Q: What does DFT-r2SCAN give for Li$_2$PmYS$_4$ [No. 10] (remark: 4f levels left out)?
A: The hull distance is 6 meV/atom and the calculated density is 3.69 g/cm3.

Q: What does r2SCAN with HSE06 band edges give for interstitial H in Zn2GeSiN4 [I-4] (in the growth that favours it most)?
A: The defect formation energy at mid-gap is 1.52 eV.

Task: estimate the r2SCAN+rVV10 with HSE06 band edges result for a native Mg interstitial in ordered Mg$_{0.5}$Zn$_{0.5}$Se [No. 160] (in the growth that favours it most) (remark: further charges may be stable).
Answer: defect formation energy at mid-gap 1.24 eV

Task: estimate the r2SCAN+rVV10 result for WTeSe [No. 164].
Answer: atomic volume 23.0 Å³ per atom

Task: estimate the PBEsol+D3 result for a nanosheet of Po$_2$Bi$_2$S (two layers, parallel, Po over Bi).
Answer: interlayer binding energy of the bilayer 0.513 J/m^2

Q: What does HSE06 with spin-orbit coupling give for HgAlSbTe [No. 25]?
A: The HSE06 spin splitting at the conduction band minimum is 54 meV, the linear spin-splitting coefficient at the conduction band minimum (HSE06) is 2.91 eV Å, the Rashba contribution to the spin texture at the conduction band edge (HSE06) is 49 %, the proportion of conduction band edge spin polarization along one axis, HSE06 hybrid functional is 100 %, the overall single-axis fraction of the CBM spin texture (HSE06) is 100 % and the HSE06 VBM valley splitting is 0.000 meV.

Q: What does SevenNet-0 (machine-learned potential) give for AgCuAsO$_4$ [No. 82] (+1.5% shear strain between [100] and [001])?
A: The softest optical mode frequency at q = 0 (negative if unstable) is 20.48 cm^-1.

Q: What does r2SCAN+U give for gadolinium orthoferrite [Pnma]?
A: The C$_{44}$ is 91.2 GPa, the C$_{55}$ is 81.4 GPa and the C$_{66}$ is 115 GPa.

Task: estimate the SevenNet-l3i5 (machine-learned potential) result for the (100) facet of UPTe [No. 139] (6.0 Å film).
Answer: surface energy per unit area 0.80 J/m^2

Q: What does DFT-r2SCAN give for Li$_8$SnO$_6$ (octalithium stannate) [No. 148] (at 300 K)?
A: The median phonon MFP for thermal transport is 29 nm, the median group velocity of heat-carrying phonons is 4.5 km s⁻¹ and the median τ$_{ph}$ (heat carriers) is 5.6 ps.

Q: What does r2SCAN+rVV10 give for MoCoP$_4$ [No. 18]?
A: The calculated density is 5.44 g/cm3, the cohesive energy (E$_{coh}$) is 4.55 eV/atom and the total DOS at the Fermi energy is 0.326 per eV per atom.

Task: estimate the DFT-r2SCAN result for perovskite calcium zirconium sulfide (at 600 K).
Answer: phonon frequency below which 50% of the heat is carried 50 cm^-1 and phonon frequency below which 90% of the heat is carried 159 cm^-1

Task: estimate the DFT-HSE06 result for K$_3$F$_2$Br [No. 71] (+3% uniaxial strain along [100]).
Answer: softest optical mode frequency at q = 0 (negative if unstable) 45.75 cm^-1

Q: What does r2SCAN+rVV10 give for AgInSbSe$_4$ [No. 74] (at 300 K) (remark: metallic, and in good metals electrons carry most of the heat; the lattice part leaves out scattering by electrons, so may be too high)?
A: The single-grain lattice thermal conductivity κ$_l$ (a axis, 100 nm grain) is 0.69 W/mK, the grain-interior phonon thermal conductivity parallel to b at 100 nm grain size is 0.80 W/mK and the c-axis κ$_{ph}$ within one 100 nm crystallite is 0.71 W/mK.

Task: estimate the DFT-HSE06 result for the (11-20) surface of Li6NCl3 [P-3m1] (3.6 Å film).
Answer: surface electron affinity 1.71 eV

Task: estimate the DFT-r2SCAN result for Pt$_3$In$_2$Sb [No. 63].
Answer: Sb quadrupolar coupling constant C$_Q$ (absolute value) 42.5 MHz and highest Sb NQR frequency 12.7 MHz

Task: estimate the DFT-r2SCAN result for Zr$_4$N$_5$ [No. 87].
Answer: G 129 GPa, Young's modulus (Y) 322 GPa, Poisson's ratio σ 0.25, calculated density 6.15 g/cm3, bulk modulus (K) 207 GPa and universal elastic anisotropy index 0.20

Task: estimate the r2SCAN+U result for Sr$_2$CoSi$_2$O$_7$ [No. 113].
Answer: net magnetization 0.00 μ_B/atom
Experimentally, it has a saturation moment per atom of 0.2917 μB (single crystal, in a saturating field, 2 K, high-field magnetization up to 32 T).

Task: estimate the DFT-r2SCAN result for Co$_3$VSe$_2$S$_2$ [No. 35].
Answer: electron mass parallel to the b-axis 2.1 mₑ, conduction-band effective mass along a 2.8 mₑ and c-axis electron effective mass 6.7 mₑ

Task: estimate the DFT-r2SCAN result for the (311) facet of C15 TaV$_2$ [No. 227] (outermost layer half a layer of V, subsurface Ta).
Answer: surface energy per unit area 2.85 J/m^2

Task: estimate the r2SCAN+rVV10 result for a trigonal MgO$_2$H$_2$(0001)/rhombohedral KPrS$_2$(0001) stack.
Answer: ideal work of separation (W$_{sep}$) 0.37 J/m^2, minimum atom–atom distance between film and substrate 2.41 angstrom and interface dipole -0.16 eV

Task: estimate the r2SCAN+U result for CaMgVF6 [P-31c].
Answer: C$_{11}$ 135 GPa, C$_{12}$ 68.4 GPa, C$_{13}$ 63.7 GPa, C$_{33}$ 86.6 GPa, C$_{44}$ 47.9 GPa and C$_{15}$ 8.1 GPa

Task: estimate the DFT-r2SCAN result for the 99Ru Mössbauer spectrum of RuPt$_6$Zn [No. 123].
Answer: δ$_{IS}$ (Ru, rel. to Ru metal) -0.44 mm/s, quadrupole coupling eQV_zz at the Ru site 0.09 mm/s, principal component of the electric field gradient at the ruthenium site 1.11 ×10²¹ V/m² and η of the EFG at Ru 0.00

Q: What does r2SCAN+rVV10 give for KCr5Te8 [C2/m]?
A: The D(E$_F$) with spin-orbit interaction is 0.29 per eV per atom.